First-principles data

Q: What does r2SCAN+rVV10 give for glassy arsenic-selenium (47 at.% As and 53 at.% Se) (remark: a learned potential made the glass)?
A: The vibrational entropy at 300 K is 4.99 k_B per atom and the zero-point energy is 26.5 meV/atom.

Q: What does r²SCAN give for Y2Pd5Au (Pbam)?
A: The energy above hull is 0.0 meV/atom, the cohesive energy is 4.93 eV/atom, the states at Fermi level is 0.18 per eV per atom, the unenhanced Sommerfeld coefficient is 3.36 mJ/(mol K²), the density is 10.8 g/cm³ and the formation energy with spin-orbit coupling is -0.908 eV/atom.

Q: What does r²SCAN give for MgSeO3 (Pnma)?
A: The isochoric heat capacity (50 K) is 9.5 J/(mol K), the isochoric heat capacity (100 K) is 35.0 J/(mol K), the isochoric heat capacity (200 K) is 73.5 J/(mol K), the isochoric heat capacity (298 K) is 93.5 J/(mol K), the isochoric heat capacity (600 K) is 115.0 J/(mol K) and the isochoric heat capacity (1000 K) is 121.0 J/(mol K).

Q: What does r²SCAN give for Y6PtSe3S2 (C2/m)?
A: The energy above hull is 14 meV/atom, the cohesive energy is 5.66 eV/atom, the states at Fermi level is 0.45 per eV per atom, the unenhanced Sommerfeld coefficient is 12.8 mJ/(mol K²), the density is 6.11 g/cm³ and the formation energy with spin-orbit coupling is -2.002 eV/atom.

Task: estimate the r²SCAN result for MoRu3 (P-6m2).
Answer: heat capacity at constant pressure at 300 K 98.0 J/(mol K), specific heat at 300 K 0.246 J/(g K) and electrons part of heat capacity 2.8 J/(mol K)

Task: estimate the r2SCAN+U result for ZnScMo3O8 (Cc).
Answer: vibrational entropy (50 K) 13 J/(mol K), vibrational entropy (100 K) 53 J/(mol K), vibrational entropy (200 K) 151 J/(mol K), vibrational entropy (298 K) 239 J/(mol K), vibrational entropy (600 K) 433 J/(mol K) and vibrational entropy (1000 K) 592 J/(mol K)

Q: What does r²SCAN give for Zr3Au4Al2 (C2/m)?
A: The energy above hull is 27 meV/atom, the cohesive energy is 4.86 eV/atom, the states at Fermi level is 0.45 per eV per atom, the unenhanced Sommerfeld coefficient is 9.45 mJ/(mol K²), the density is 11.27 g/cm³ and the formation energy with spin-orbit coupling is -0.682 eV/atom.

Task: estimate the PBEsol+DMFT result for NbAs (Pnma).
Answer: electronic heat capacity coefficient γ 2.108 mJ/(mol K²)
In experiments on NbAs (I41md), the Sommerfeld coefficient is 0.09 mJ/(mol K²) (below 7 K, by thermal relaxation calorimetry, on three single crystals together).

Task: estimate the r²SCAN result for doubly substituted Cu3Sn (Cu → Co at 6 of 30 Cu sites, Sn → Pb at 2 of 10 Sn sites) (remark: it fails the test of stability).
Answer: volume change on forming from the elements -9.19 %, heat of formation 0.0829 eV/atom and energy above competing phases 0.10 eV/atom

Task: estimate the PBEsol+DMFT result for the (100) face of Ni7Al (I4/mmm) (5.2 Å thick layer).
Answer: electronic heat capacity coefficient γ 177.76 mJ/(mol K²)

Q: What does r²SCAN give for MnFeSi4 (P4/mmm)?
A: The energy above hull is 61 meV/atom, the cohesive energy is 4.63 eV/atom, the states at Fermi level is 0.34 per eV per atom, the unenhanced Sommerfeld coefficient is 4.86 mJ/(mol K²) and the density is 4.93 g/cm³.

Task: estimate the r²SCAN result for Sc2PdSn (P2_1/m).
Answer: energy above hull 28 meV/atom, cohesive energy 4.67 eV/atom, states at Fermi level 0.28 per eV per atom, unenhanced Sommerfeld coefficient 2.68 mJ/(mol K²), density 6.24 g/cm³ and formation energy with spin-orbit coupling -0.814 eV/atom